Ta2CH in P3m1 was studied in r²SCAN, where its volume equals 11 Å³ per atom. WIrO5 in Amm2 was studied in r²SCAN, where its volume equals 13 Å³ per atom. Measurements on unstrained ZrN (Fm-3m) find a volume of 11.99 Å³/atom (diffraction). rock salt zirconium nitride (-0.8% (111) biaxial strain) was studied in AM05, where its volume equals 12 Å³ per atom. Within SCAN+rVV10, PdRhP in P4/nmm is found to have a volume of 14 Å³ per atom. Within rVV10, Se2Cl in C2/m is found to have a volume of 26 Å³ per atom. C9H11ClCuN6 in Pmn21 was studied in r²SCAN+rVV10, where its volume equals 10 Å³ per atom. NaLiBa2H6 in Fm-3m was studied in r²SCAN, where its volume equals 14 Å³ per atom. Within LDA, CoC4N2H4Br2 in Cmmm (remark: doubtful) is found to have a volume of 11 Å³ per atom. Within MS-PBEl, AuCuSr2O4 in C2/m is found to have a volume of 16 Å³ per atom. kagome potassium vanadium antimonide was studied in r²SCAN+rVV10, where its volume equals 26 Å³ per atom. Cu2CaGeS4 in I-42m was studied in r²SCAN, where its volume equals 20 Å³ per atom. Within r²SCAN, Co12U6Ge4C in Im-3m is found to have a volume of 14 Å³ per atom. CsCaBiBr6 in P312 was studied in r²SCAN, where its volume equals 43 Å³ per atom. Within SevenNet-0 (machine-learned potential), IrLi2AgH6 in P-3m1 is found to have a volume of 11 Å³ per atom. Within rigid-ion Morse (force field), BaMg2O3 in Immm (-1.5% biaxial strain in the (010) plane) is found to have a volume of 13 Å³ per atom. Ta2SrS5O in Cm was studied in PBEsol, where its volume equals 22 Å³ per atom. Within HSE06, Zn2CuTa in Cmmm is found to have a volume of 14 Å³ per atom. Within r²SCAN, Zn2Pd2ZrMg in P-3m1 is found to have a volume of 17 Å³ per atom. Within MACE-MPA-0 (machine-learned potential), InLuS2 in P63/mmc is found to have a volume of 25 Å³ per atom. Within HSE03, Tl2Se in P-3m1 is found to have a volume of 35 Å³ per atom. Within r²SCAN, ZrAgSi2O7 in C2 is found to have a volume of 12 Å³ per atom. Experimentally, PdSe2 (Pbca) has a volume of 21.20 Å³/atom (diffraction). Within r²SCAN, palladium diselenide (PdSe2) in Pbcn is found to have a volume of 21 Å³ per atom. AlMn2 in I4/mmm was studied in PET-OMat-S (machine-learned potential), where its volume equals 11 Å³ per atom. Nb4N3 in P-31m was studied in r²SCAN, where its volume equals 12 Å³ per atom.